DFT results

* Ni$_{2}$RuPt$_{4}$Ag$_{2}$ (0001) surface in #164: RPBE (remark: on (0001), next to Ag) barrier to splitting gaseous O2 in RPBE 1.42 eV, transition-state energy for splitting O2 in RPBE 1.42 eV, energy of O2's fragments side by side in RPBE 1.34 eV
* SrSi$_{2}$ in #186: r2SCAN meta-GGA computed band gap 0.00 eV; vs lab value: SrSi2 (P4332): band gap 0.04 eV (polycrystal, electrical transport)
* K2USb2S6 in C2/m: r2SCAN+rVV10 distance to the next valence band of its spin 0.00 eV
* Ba$_{2}$ZnWO$_{6}$ in #225: vdW-DF3-opt2 shear modulus (Hill average) 60.45 GPa, Young's modulus (Hill average) 158.4 GPa, elastic constant C11 187.8 GPa, elastic constant C12 114.4 GPa, elastic constant C44 84.46 GPa
* Mg$_{4}$ZnS$_{2}$Se$_{3}$ in #44: r2SCAN meta-GGA lowest optical phonon at the zone centre (negative if imaginary) 52.68 cm⁻¹
* DyAg(C2O4)(SO4)·H2O in C2/m: r2SCAN+rVV10 electron effective mass 9.10 electron masses
* zinc-blende InP, $\mathrm{Al_{i}}$: r2SCAN+rVV10 with HSE06 band edges emission width at 300 K (hole capture at charge +2) 0.24 eV
* C9H13FN6O3 in P-1: r2SCAN+rVV10 energy above hull 142 meV/atom, cohesive energy 4.73 eV/atom, density 1.64 g/cm³